HSE06+D3 gives CdIn2GeN4 [Pmn21] a volume per atom of 14 Å³/atom.

DFT-r2SCAN gives Ca3Al2Ge4 [C2/m] a ⟨q_Bader⟩(Ca) of 1.39 e, a ⟨q_Bader⟩(Al) of 1.50 e and a ⟨q_Bader⟩(Ge) of -1.80 e.

DFT-r2SCAN gives K4BaV6O18 [R3c] a bulk modulus B0 of 28 GPa.

DFT-r2SCAN gives RuIr6Ga [P4/mmm] an interband ε2 at 3 eV of 17 and an interband ε2 at 5 eV of 8.9.

DFT-r2SCAN gives MnNiRuGe [F-43m] a fractional change in magnetic moment per fractional change in volume of 0.23 and a bulk modulus of elasticity of 202 GPa.

DFT-r2SCAN predicts that Mn2FeAs2 [Ibam] has a main component Vzz of the EFG tensor at Mn of 2.13 ×10²¹ V/m², a ηQ(Mn) of 0.01, an unsigned quadrupole coupling constant (QCC) of Mn of 17.0 MHz, a frequency of the uppermost Mn NQR line of 5.11 MHz, a main component Vzz of the EFG tensor at Fe of -6.07 ×10²¹ V/m² and a ηQ(Fe) of 0.51.

DFT-r2SCAN predicts that the (100) surface plane of NdPaC2 [I4_1/amd] (remark: 4f levels left out) has a surface ionization energy of 2.8 eV.

r²SCAN+SOC gives Fe3NiN [Cmcm] a spin magnetization μ₀M of 2.00 T. In experiments on Fe3NiN (Pm-3m), the saturation moment per atom is 1.44 μB.

DFT-r2SCAN predicts that pyrochlore Gd2Ru2O7 has a dNN(Ru–O) of 2.00 angstrom and a dNN(Gd–O) of 2.22 angstrom.

DFT-r2SCAN predicts that CaAg2O4 [I4_1/a] has a pressure coefficient of the highest-frequency mode of 4.3 cm-1/GPa, a mode Grüneisen parameter γ(ω_max) of 0.77, a minimum mode Grüneisen parameter γ_min (ω ≥ 50 cm-1) of 0.2 and a B of 108 GPa.

DFT-HSE06 gives the point defect Te_{S} (site 1 of 3) in ordered PbS0.5Se0.5 [Pm] (1 in 12) (remark: doubtful: the cells may differ in a second way, such as a distortion that only some of them made, so their differences needn't come from the stated change) a computed largest eigenvalue gap in the neighborhood of the Fermi level of 0.969 eV and a computed energy gap between occupied and unoccupied states of 0.969 eV. In experiments on undoped PbS0.5Se0.5 (alloy, Fm-3m), the band gap is 0.33 eV (300 K).

DFT-r2SCAN gives YPd4AuAl2 [I4/mmm] (remark: metallic, and in good metals electrons carry most of the heat) a B/G of 2.54, a longitudinal wave speed cL of 4.73 km s⁻¹, a sound velocity vT (shear mode) of 2.40 km s⁻¹, a Debye sound velocity vD of 2.69 km s⁻¹, a Debye temperature of 318 K and a minimum phonon thermal conductivity of 0.83 W/m·K.

DFT-r2SCAN gives Ba2Ag3Ga5 [P-4m2] (remark: metallic, and in good metals electrons carry most of the heat) a B/G of 2.97, a longitudinal wave speed cL of 3.42 km s⁻¹, a sound velocity vT (shear mode) of 1.65 km s⁻¹, a Debye sound velocity vD of 1.85 km s⁻¹, a Debye temperature of 193 K and a minimum phonon thermal conductivity of 0.46 W/m·K.

r²SCAN shifted to the HSE06 gap predicts that alluaudite-like Na3In2(PO4)3 has a direct-transition absorption onset at α = 1 × 10⁴ cm⁻¹ of 6.21 eV, a computed energy difference ΔE (absorption onset minus band gap) of 0.84 eV, a direct-transition absorption onset at α = 10 × 10⁴ cm⁻¹ of 7.04 eV, an α_dir(589 nm) of 0.00 per μm and a η_max of an ideal 0.5 μm thick solar cell (direct transitions only) of 0.0 %.

DFT (LDA) gives BaPdLi2 [R-3m] (on the lattice of BaPdAg2) a mean density of states in a window of roughly ±0.2 eV centred on EF of 0.648 states/eV per atom and a ⟨vF⟩ of 3.233 10⁵ m/s.

r²SCAN+rVV10 gives Rb2TcBr6 [Fm-3m] an energy above the hull (EAH) of 0.0 meV/atom, a cohesive energy Ec of 3.22 eV atom⁻¹ and a mass density of 4.41 g cm⁻³.

r²SCAN+U predicts that GaAlCrF6 [C2] has a volume per atom of 15 Å³/atom.

DFT-r2SCAN gives Ti2VGa [P42/mmc] a N(EF) of 1.04 per eV per atom.

r²SCAN+rVV10 with HSE06 band edges predicts that MoO3(100) contacted by TbMg(100) (remark: this method failed a lab check: a barrier's change between two metals on one substrate; 4f levels left out) has an n-type Schottky barrier of 0.06 eV and a p-type Schottky barrier of 3.15 eV.

DFT-r2SCAN predicts that TiTaMn2 [P4/mmm] has a local magnetic moment on Ti of -0.36 Bohr magnetons, a local magnetic moment on Ta of -0.24 Bohr magnetons and a local magnetic moment on Mn of 0.74 Bohr magnetons.

DFT-r2SCAN predicts that the point defect C_{N} in SiN1.333 glass (mean over sites, Fermi level at the valence band's top, against graphite and N2 molecules) (remark: the same calculation in HSE06 failed its lab check in oxides; a learned potential made the glass; a lower structure may be missing) has an E_form for charge state +2 of 3.29 eV, an E_form for charge state +1 of 2.84 eV, an E_form for charge state 0 of 3.65 eV and an E_form for charge state -1 of 4.78 eV.

DFT-PBEsol gives AgAu3Al4O8 [Imm2] a ΔH_mix relative to AgAlO2 (P63/mmc) and AuAlO2 (P63/mmc) of -7.177 meV/atom.

DFT-r2SCAN predicts that ErCo2B2 [I4/mmm] has a dNN(Co–B) of 1.98 angstrom and a dNN(Er–B) of 2.84 angstrom.

DFT (LDA) gives Nb3Pd [Pm-3n] a formation energy of -0.2 eV atom⁻¹.